DFT results

formula	space group	case	theory	remark	cell volume per atom [Å^3/atom]	measured
Ni4YSi	#65	-	r²SCAN	-	13.3	-
C15H13NO3	#2	-	r²SCAN+rVV10	-	9.0	-
Sn(NO3)2	P-3m1	-	r²SCAN+rVV10	-	13.0	-
C23H14Br2O	#2	-	r²SCAN+rVV10	-	10.9	-
PbSc2Te4	R-3m	-	HSE06+D3	-	29.3	-
ZrGe2O6	#162	-	PET-OMAD-S (machine-learned potential)	-	10.5	-
InAgCaF6	#102	-	r²SCAN	-	15.8	-
MnCdCl2	C2/m	-	r²SCAN	-	27.3	-
Y2PO	#59	-	r²SCAN	-	20.0	-
Cu4Zn5	I4/mmm	-	r²SCAN	-	12.7	-
NbCrSr2O6	#12	+2% uniaxial strain along [010]	r²SCAN	not the ground state	12.4	-
IrRh5Nb6	#71	-	r²SCAN	-	15.7	-
LaOH	#216	-	LDA	-	14.5	-
In2AuIrLi4	#187	-	r²SCAN+SOC	-	17.9	-
Ag5Mg4	#71	-	r²SCAN	-	18.1	-
PtPdSb	#129	-	r²SCAN	-	18.2	-
In5Sn2	C2/m	+1% uniaxial strain along [100]	MACE-MPA-0 (machine-learned potential)	-	27.4	-
IrTaGe	#129	-	r²SCAN	-	19.0	-
Ga2AuBa	#63	-	r²SCAN	-	24.8	-
spinel ZnGa2O4	Fd-3m	+1% biaxial strain in the (001) plane	r²SCAN	-	10.5	-
AlZr2N	#12	-	GGA-PBEsol	-	16.1	-
rock salt europium monoselenide	-	-	r²SCANh	-	29.4	volume 29.66 Å³/atom (diffraction)
CdI2-type silicon(IV) sulfide	#164	at 4.5 GPa	LDA	-	15.9	SiS2 (I-42d) at ambient pressure: volume 21.34 Å³/atom (diffraction)
Al3PtMg3Si2	#189	-	TM	-	16.8	-